Computed values

zincblende CdSe [No. 216] was studied in rev-vdW-DF2, where its atomic volume equals 29.1 Å³/atom. In experiments on CdSe (P63mc), the volume is 28.05 Å³/atom (diffraction).
Within PBEsol+DMFT, Ta4Mo3W [No. 123] (keeping the Ta4Nb3W lattice) is found to have a calculated VBM–CBM gap of 0.00 eV.
K4LaTb3Se8 [R-3m] was studied in r²SCAN+rVV10, where its atomic volume equals 29.4 Å³/atom.
Ba2CeGeO6 [Fm-3m] was studied in r2SCAN meta-GGA, where its minimum germanium–oxygen bond distance d_min equals 1.92 Å, its minimum cerium–oxygen bond distance d_min equals 2.23 Å and its minimum barium–oxygen bond distance d_min equals 2.94 Å.
Within HSE06 hybrid DFT, F on S's site in CaIn2S4 [Cccm] (site 8l at 0.21 0.93 0) is found to have a transition level (+/-) above Ev of 2.19 eV and a transition level (+/-) below Ec of 0.92 eV.
Within r2SCAN meta-GGA, FeCuSb [No. 160] is found to have a maximum local magnetic moment of 3.09 μB, a magnetic polarization J of 0.00 T, a magnitude of the spin polarisation of the Fermi-level density of states of 0.00 % and an energy gain of the FM state over the most stable alternative spin configuration of -119 meV per magnetic atom. Experiment gives FeCuSb (P4/nmm) an ordered moment of 1.5 μB (for Fe, neutron powder diffraction) and a saturation moment per atom of 0.5667 μB (polycrystal, 2 K, SQUID magnetometry).
RbVS3 [No. 36] was studied in r²SCAN+rVV10 shifted to the HSE06 gap, where its calculated absorption edge offset above Eg equals 0.39 eV, its optical absorption edge at 10 μm⁻¹ (direct transitions only) equals 2.09 eV, its absorption coefficient at 589 nm from direct transitions equals 11 per μm and its ideal PCE at 0.5 μm absorber thickness (direct transitions only) equals 20.2 %.
Mn3CrS6 [No. 148] (at T = 300 K) was studied in r2SCAN meta-GGA, where its frequency at 50% cumulative lattice thermal conductivity equals 61 cm-1 and its frequency at 90% cumulative lattice thermal conductivity equals 154 cm-1.
Within r2SCAN meta-GGA, Ba4Ir3TaO12 [No. 166] (at T = 300 K) is found to have a lattice thermal conductivity κL of 4.6 W/m-K, a lattice contribution to thermal conductivity in the isotopically pure limit of 4.6 W/m-K, a κ_lat (grain size 100 nm) of 3.5 W/m-K, a thermal diffusivity α (lattice only) of 1.9 mm²/s, a CV of 2.41 MJ/(m³ K) and an anharmonic phonon linewidth as a percentage of phonon frequency (weighted by heat capacity) of 1.4.
Zr2Ta2Pt [No. 139] was studied in GGA-PBEsol, where its electronic density of states near the Fermi level (within about 0.2 eV) equals 0.926 states/eV per atom, its shear modulus (VRH average) equals 61.26 GPa, its isotropic Young's modulus in the Voigt–Reuss–Hill (VRH) scheme equals 164.3 GPa, its elastic constant C11 equals 248.9 GPa, its elastic constant C12 equals 134.2 GPa and its elastic constant C13 equals 138.8 GPa.
Zr6GeTe2 [No. 189] was studied in r2SCAN meta-GGA, where its volume-normalized absorption cross section of a small nanosphere in water (400–700 nm) equals 16 μm²/μm³ and its volume-normalized absorption cross section of a small nanosphere in water (700–1350 nm) equals 3.7 μm²/μm³.
Ni3InGa2 [No. 191] was studied in r2SCAN meta-GGA, where its Ni-site Vzz equals 2.58 ×10²¹ V/m², its Ni-site field-gradient asymmetry parameter equals 0.48, its Ni NQCC (absolute value) equals 10.1 MHz, its maximum nickel nuclear quadrupole resonance (NQR) frequency equals 5.25 MHz, its In-site Vzz equals 35.5 ×10²¹ V/m² and its In-site field-gradient asymmetry parameter equals 0.00.